Computed values

With DFT-PBEsol, we obtain for zincblende AlP (at p = 8 GPa) a hole mass (harmonic mean over directions) of 0.358 m_e, a shear modulus (Hill average) of 44.42 GPa, a Young's modulus (Hill average) of 118.4 GPa, an elastic constant C11 of 156.0 GPa and an elastic constant C12 of 99.34 GPa.
With r2SCAN+rVV10, we obtain for In2AlAs2Sb in I-4m2 a calculated smallest direct gap of 0.428 eV.
Calculations on RbClF2 in P4/mmm with diffusion Monte Carlo on cohesion (with LDA's fixed nodes) yield a cohesive energy by diffusion Monte Carlo of 2.66 eV per atom.
Calculations on RbSrPS4 in P2_1 with DFT-PBE yield a volume of 28.9 Å³ per atom.
With DFT-r2SCAN, we obtain for LiBa2Fe2N3 in C2/c a density of 5.27 g/cm³, an energy above competing phases of -66 meV/atom and a cohesive energy of 4.32 eV/atom.
Calculations on a free-standing 2D crystal of PbBr2 in Pnma (3 ML) with DFT (LDA) (remark: doubtful) yield a hole mass (harmonic mean over directions) of 1.183 m_e.
With DFT-r2SCAN, we obtain for ScRu2Si2 in I4/mmm a density of 6.43 g/cm³, a cohesive energy of 6.03 eV/atom and a states at Fermi level of 0.49 per eV per atom.
Calculations on La2Al3Ge4 in Cmce with PBEsol, at 300 K with vibrations yield a volume at 300 K with vibrations by PBEsol of 20.54 Å³ per atom.
With r2SCAN+rVV10, we obtain for K2FeSbSe4 in C2/m a volume of 32.3 Å³ per atom.
Calculations on chalcopyrite LiAlTe2 with DFT-PBEsol yield an elastic Debye temperature of 187.7 K.
With PBE+D3(BJ), we obtain for a free-standing 2D crystal of SnPtS4 in P2/m (2 ML) a cleavage energy of 0.44 J/m².
With DFT-r2SCAN, we obtain for RbAu3Sn2 in P-1 a density of 8.75 g/cm³, a cohesive energy of 3.15 eV/atom and a states at Fermi level of 0.34 per eV per atom.
With rigid-ion Morse (force field), we obtain for MgZn3O4 in P-4m2 a lowest optical phonon at the zone centre (negative if imaginary) of 112.2 cm⁻¹.
With r2SCAN+D3(BJ), we obtain for a sheet of SbGaSe2Te in Cm (2 layers) a cleavage energy of 0.33 J/m².
With DFT-r2SCAN, we obtain for PdCuAu in P4/mmm a formation energy of -0.12 eV per atom.
With DFT-r2SCAN, we obtain for Nb6OsPt in Pm-3 a volume of 17.2 Å³ per atom.
With DFT-PBE, we obtain for K3Au2 in P-3m1 a net magnetic moment of 0.00 μB per atom.
With r2SCAN+U, we obtain for NiO in P-3m1 a magnetisation of 0.00 T and a lead of parallel spins over the best other order of -105 meV per magnetic atom.
Calculations on CdGe5Te6 in P3m1 with r2SCAN+rVV10 yield a net magnetic moment of 0.00 μB per atom.
Calculations on fluorite-type AuIn2 with PET-OMat-S (machine-learned potential) yield a volume of 24.5 Å³ per atom. Experimentally, it has a volume of 22.91 Å³/atom (diffraction).
Calculations on Tl3VSe4 in I-43m (start: r²SCAN) with G0W0 from r2SCAN yield a least direct gap by G0W0 from r2SCAN of 2.57 eV and an excess of the least direct gap over the band gap by G0W0 from r2SCAN of 0.05 eV.
Calculations on B3 BeTe with DFT-PBEsol yield a shear modulus (Hill average) of 41.33 GPa, a Young's modulus (Hill average) of 101.2 GPa, an elastic constant C11 of 101.6 GPa, an elastic constant C12 of 40.83 GPa and an elastic constant C44 of 50.80 GPa. In experiments on BeTe (F-43m), the C11 is 89 GPa (film, Raman frequencies of folded acoustic phonons).
With r2SCAN+U, we obtain for K8Ni2W3O16 in C2 a density of 3.64 g/cm³ and an energy above competing phases of 57 meV/atom.
With DFT-r2SCAN, we obtain for WPO4 in Amm2 a volume of 11.0 Å³ per atom.